First-principles data

Ti3MoSi8 [C2] was studied in r²SCAN, where its N(E) within ~0.4 eV of E_F equals 0.375 states/eV per atom. LaPb3 [Pm-3m] was studied in LDA (VWN), where its N(E) within ~0.4 eV of E_F equals 0.628 states/eV per atom. CNNb2 [No. 166] was studied in PBEsol, where its N(E) within ~0.4 eV of E_F equals 0.330 states/eV per atom. 3C-metallic silver was studied in WC, where its N(E) within ~0.4 eV of E_F equals 0.292 states/eV per atom. Within PBE, Ti substituting for Mo in tetragonal molybdenum digermanide (1 of 9 replaced) is found to have a N(E) within ~0.4 eV of E_F of 0.329 states/eV per atom. Within PW91, ordered Ta0.5Nb0.5P [No. 8] is found to have a N(E) within ~0.4 eV of E_F of 0.517 states/eV per atom. Within PBEsol, Ag2Cu2ZnCd [Imm2] is found to have a N(E) within ~0.4 eV of E_F of 0.343 states/eV per atom and a formation energy referenced to the Imma phases of AgCuCd and AgCuZn of 0.977 meV/atom. Within r²SCAN, intermetallic BaSr2Hg3 [No. 164] is found to have a N(E) within ~0.4 eV of E_F of 0.661 states/eV per atom. β-zirconium [No. 229] was studied in r²SCAN, where its N(E) within ~0.4 eV of E_F equals 1.692 states/eV per atom. Within r²SCAN, kagome iron monogermanide (ferromagnetic order) is found to have a N(E) within ~0.4 eV of E_F of 0.550 states/eV per atom, a near-E_F spin polarization of -4.19 % and a max. atomic spin moment m_s of 2.259 μB. Experimentally, FeGe (P6/mmm) has an ordered moment of 1.7 μB (for Fe, roughly). Within r²SCAN, beta-lithium aluminide is found to have a N(E) within ~0.4 eV of E_F of 0.144 states/eV per atom, a Drude plasma energy ħω_p averaged over directions of 2.516 eV and a ρ × λ (directional average) of 42.04 10⁻¹⁶ Ω m². Ba2Mg4Pb3Sb [P-4m2] was studied in r²SCAN+rVV10, where its N(E) within ~0.4 eV of E_F equals 0.193 states/eV per atom. In4As3N [P-43m] was studied in PBE+D3(BJ) (remark: doubtful), where its N(E) within ~0.4 eV of E_F equals 0.117 states/eV per atom. Within GFN1-xTB (tight binding), titanium molybdenum platinum sulfide (TiMo2PtS8) [No. 156] (remark: doubtful: it relaxed to a cell whose proportions differ from the given one's by over 8%) is found to have a N(E) within ~0.4 eV of E_F of 0.523 states/eV per atom. W substituting for Zr in ZrAl3 (zirconium trialuminide) [No. 12] (1 of 8 replaced) was studied in PBE, where its N(E) within ~0.4 eV of E_F equals 0.306 states/eV per atom. intermetallic Ag3Pt [No. 221] was studied in optB88-vdW, where its N(E) within ~0.4 eV of E_F equals 0.303 states/eV per atom and its ΔE_mix vs. Fm-3m Pt and Fm-3m Ag equals 14.46 meV/atom.